Calculated properties

mullite-type Al<sub>4</sub>Bi<sub>2</sub>O<sub>9</sub> by r2SCAN -> bismuth electric field gradient (V<sub>zz</sub>) -55.0 ×10²¹ V/m², η of the EFG at Bi 0.23, modulus of the bismuth nuclear quadrupole coupling e²Qq/h 561 MHz, position of the highest-frequency peak in the bismuth NQR spectrum 93.1 MHz [lab value: field gradient asymmetry 0.186 (for Bi, at 77 K, by ²⁰⁹Bi nuclear quadrupole resonance, on small single crystals), quadrupole coupling 626.4 MHz (for Bi, for ²⁰⁹Bi, at 77 K, by nuclear quadrupole resonance, on small single crystals)]
Cu2OF2 in Ibam by r²SCAN+U -> copper electric field gradient (V<sub>zz</sub>) -23.1 ×10²¹ V/m², η of the EFG at Cu 0.42, modulus of the copper nuclear quadrupole coupling e²Qq/h 123 MHz, position of the highest-frequency peak in the copper NQR spectrum 63.1 MHz, oxygen electric field gradient (V<sub>zz</sub>) 3.78 ×10²¹ V/m², η of the EFG at O 0.52
hexagonal Nd<sub>5</sub>Sb<sub>3</sub> in P6<sub>3</sub>/mcm by r²SCAN+rVV10 -> antimony electric field gradient (V<sub>zz</sub>) 6.53 ×10²¹ V/m², η of the EFG at Sb 0.58, modulus of the antimony nuclear quadrupole coupling e²Qq/h 85.7 MHz, position of the highest-frequency peak in the antimony NQR spectrum 24.3 MHz
monoclinic Hf<sub>2</sub>In<sub>3</sub>N<sub>3</sub>Zr<sub>4</sub> in C2/c by r2SCAN -> hafnium electric field gradient (V<sub>zz</sub>) 7.69 ×10²¹ V/m², η of the EFG at Hf 0.22, modulus of the hafnium nuclear quadrupole coupling e²Qq/h 626 MHz, position of the highest-frequency peak in the hafnium NQR spectrum 134 MHz